Computed values

YSc₃O₆ in #11, Sc vacancy, 2e Wyckoff site, (x, y, z) = (0.45, 0.25, 0.33) by HSE06 (remark: further charges may be stable) => trap level Et − Ev (+/−) 0.86 eV, trap depth Ec − Et (+/−) 3.41 eV, trap level Et − Ev (−/2−) 1.18 eV, trap depth Ec − Et (−/2−) 3.09 eV, trap level Et − Ev (2−/3−) 1.22 eV, trap depth Ec − Et (2−/3−) 3.05 eV
NiWO4 in P2/c, pH: 7 by a Pourbaix diagram (r²SCAN+U, with tabulated energies of ions and oxides) => energy above the Pourbaix hull at pH = 7 and E = 1.23 V 0.03 eV per atom, proportion of atoms other than O and H forming aqueous or gaseous species at 1.23 V and pH 7 100 %, volume of oxygen-bearing solid decomposition products relative to the original volume at 1.23 V and pH 7 0.0
Rb₃AgTe₂ in #167 by r²SCAN+rVV10 shifted to the HSE06 gap => ordinary refractive index at 589 nm 2.00, real part of the refractive index for E ∥ c at 589 nm 2.35
CsBaAs in #62 by r²SCAN+rVV10 => effective mass of holes in the b direction 0.92 m_e, a-axis hole mass mh,a 1.6 m_e, c-axis hole mass mh,c 1.7 m_e